DFT results

At the r2SCAN+rVV10 level, P-31m Ta2N(10-10) on Im-3m W(110) shows an interface separation energy of 4.51 J/m², a shortest interatomic distance across the interface of 2.17 angstrom and a contact potential difference Φ(Ta2N) − Φ(W) of -0.707 eV.
At the r2SCAN+U level, Ce3PuO7 (cerium plutonium oxide) in No. 63 shows a density of states at the Fermi energy of 1.08 per eV per atom.
At the PET-OMat-S (machine-learned potential) level, CsNaMnCl4Br2 in I-4m2 (remark: without LO-TO splitting) shows a highest-frequency Γ mode without LO–TO splitting of 328 1/cm.
At the DFT-r2SCAN level, Sr2PtZrO6 in Fm-3m shows a calculated minimum direct band gap with spin-orbit coupling of 2.14 eV.
According to r2SCAN with HSE06 band edges, Pb on Sn's site in rutile SnO2 in P42/mnm (in the growth that favours it most) has a formation energy at the VBM for charge state 0 of 1.01 eV.
At the DFT-r2SCAN level, the Hf-Ti-Mo-Cu compound HfTiMoCu in No. 216 shows a Fermi-level DOS including spin-orbit effects of 0.74 per eV per atom.
According to r2SCAN+rVV10, a neutral Zr-site vacancy in Zr2Te3 (zirconium telluride) in No. 148 (3a site (0, 0, 0), Zr-rich conditions) has a formation energy E_f of 1.12 eV.
According to DFT-r2SCAN, BaAg2BSe4 in No. 121 has an absorptive part of the interband relative permittivity at 3 eV of 2.0 and an absorptive part of the interband relative permittivity at 5 eV of 5.8.
According to DFT-r2SCAN, the Ca-Ir-Pd-Sn compound Ca2IrPd3Sn4 in No. 115 has a bulk elastic modulus of 90 GPa.
At the DFT-r2SCAN level, MgNbIrZn in F-43m shows a cohesive energy with SOC of 4.36 eV/atom.
At the DFT-r2SCAN level, Gd3Os in Pnma shows a resistivity × MFP, worst axis of 60.5 ×10⁻¹⁶ Ω m².
According to DFT-PBEsol, Be4Se3O in No. 215 (-1% [110] uniaxial strain) has a static dielectric constant of 9.7.
According to BEEF-vdW, neutral antisite Al on the Zn sublattice (site 1 of 3) in Sr2Zn4AlGe3 (strontium zinc aluminum germanide) in No. 115 (30-atom supercell) has an electronic density of states near the Fermi level (within about 0.4 eV) of 0.230 states/eV per atom.
According to r2SCAN with HSE06 band edges, a Mo dopant on an As site in zircon-type scandium orthoarsenate (growth conditions most conducive to defect formation) has a formation energy at the VBM for charge state +1 of -2.73 eV, a formation energy at the VBM for charge state 0 of 1.53 eV, a formation energy at the VBM for charge state -2 of 11.55 eV and a formation energy at the VBM for charge state -3 of 16.96 eV.
At the r2SCAN+rVV10 level, Sr2HgO2I2 in No. 12 shows a Sr-site Vzz of 6.68 ×10²¹ V/m², an EFG asymmetry parameter η at the Sr site of 0.97, a magnitude of CQ(Sr) of 49.3 MHz, a highest ν_NQR(Sr) of 7.54 MHz, an O-site Vzz of 12.4 ×10²¹ V/m² and an EFG asymmetry parameter η at the O site of 0.01.
According to r2SCAN+SOC, the Co-Ni-Pt compound CoNiPt2 in No. 65 has a Co orbital moment for magnetization along the c axis of 0.077 Bohr magnetons and a Pt orbital moment for magnetization along the a axis of 0.093 Bohr magnetons.
According to r2SCAN+rVV10 with HSE06 band edges, Se on Cd's site in CdZnSe2 in P-4m2 (remark: further charges may be stable) has a ZPL of the conduction-band-to-defect transition (initial charge state +1) of 1.38 eV, a structural relaxation energy after a defect of charge +1 captures an electron of 0.55 eV, a mean phonon energy ħω for electron capture at q = +1 of 18 meV, a classical NMP barrier (e⁻ capture, initial charge state +1) of 0.31 eV, an Eem (radiative e⁻ capture, initial charge +1) of 0.83 eV and a spectral width of the emission at room temperature (e⁻ capture, initial q = +1) of 0.40 eV.
According to DFT-PBEsol, In3Ga2PAs4 in Cm has a V/N of 25.3 A^3/atom.
At the r2SCAN with HSE06 band edges level, interstitial O in cation-ordered rock-salt trilithium niobate shows a (+1/+2) double donor level above the valence band of 0.85 eV, a (+1/+2) double donor level below the conduction band of 4.66 eV, a (0/+1) donor level above the valence band of 1.23 eV, a (0/+1) donor level below the conduction band of 4.29 eV, a (−2/0) transition level above the valence band of 3.52 eV and a (−2/0) transition level below the conduction band of 2.00 eV.
At the DFT-r2SCAN level, Ta2NbGe6 in C222 shows a partial DOS of Ta 5d states at EF per eV and Ta atom of 0.79, a partial DOS of Nb 4d states at EF per eV and Nb atom of 0.92, a partial DOS of Ge 4s states at EF per eV and Ge atom of 0.037 and a partial DOS of Ge 4p states at EF per eV and Ge atom of 0.16.
According to r2SCAN with HSE06 band edges, interstitial H in triclinic magnesium pyrovanadate (remark: further charges may be stable) has an E_ZPL (hole capture, initial charge 0) of 2.88 eV, a lattice relaxation energy for hole capture by the 0 charge state of 1.09 eV, an average phonon energy ⟨ħω⟩ for hole trapping at a defect of charge 0 of 83 meV, a lower bound to the Huang-Rhys S factor for hole capture at a centre in charge state 0 of 13.2, a classical hole capture barrier (q = 0) of 0.73 eV and an emission peak energy for radiative hole capture in charge state 0 of 1.79 eV.
In the lab, SrSe (Fm-3m) shows a volume of 30.23 Å³/atom (diffraction). According to DFT-PBEsol, rock-salt strontium monoselenide has a V/N of 29.7 A^3/atom.
According to r2SCAN+rVV10, C11H18Cl2N4OZn in No. 2 has a hull distance of 139 meV/atom, an E_coh of 4.43 eV/atom and a density of 1.69 g/cc.
At the r2SCAN+rVV10 level, Bi substituting for Pb in PbClBr in Pnma (1 in 8) (remark: doubtful: it relaxed to a cell whose proportions differ from the given one's by over 8%) shows a ΔE_sub of 2.19 eV.
According to r2SCAN+SOC, TiSi2O6 in No. 15 has a valence-band spin splitting Δv of 0.00 meV, a valence-band spin-splitting coefficient α of 0.00 eV Å, a SOC-induced conduction-band spin splitting of 0.00 meV and a conduction-band spin-splitting coefficient α of 0.00 eV Å.
At the r2SCAN+rVV10 level, La2NiBeI (lanthanum nickel beryllium iodide) in No. 187 shows an occupation n_5p per I atom of 5.2 and an I 5p-band center vs. EF (occupied states) of -4.81 eV.
According to r2SCAN+rVV10, Ga2Te5 in P4/mcc has a V/N of 32.4 A^3/atom.
At the r2SCAN+rVV10 level, the (010) face of AgSi2P3 in No. 9 (against: water) shows a surface ionization energy (IE) calculated with a semilocal XC functional of 4.98 eV and a surface electron affinity (semilocal DFT) of 4.55 eV.
According to r2SCAN+rVV10, the (100) face of LaPt2Ge2 (lanthanum platinum germanide) in No. 129 has a surface energy of 1.34 J/m².
According to DFT-r2SCAN, the La-Ga-Al compound La2Ga6Al in No. 164 has a magnitude of CQ(Ga) of 24.1 MHz, a highest ν_NQR(Ga) of 13.9 MHz, an Al-site Vzz of -0.81 ×10²¹ V/m², an EFG asymmetry parameter η at the Al site of 0.00, a magnitude of CQ(Al) of 2.88 MHz and a highest ν_NQR(Al) of 0.864 MHz.
At the PET-OMat-S (machine-learned potential) level, Cu2HgGeS2Te2 in No. 42 ((010) plane strained biaxially by +0.8%) shows a V/N of 25.1 A^3/atom.
According to r2SCAN+rVV10, the Ni-Rh-Ir compound Ni2RhIr2 in No. 12 has a bulk elastic modulus of 291 GPa.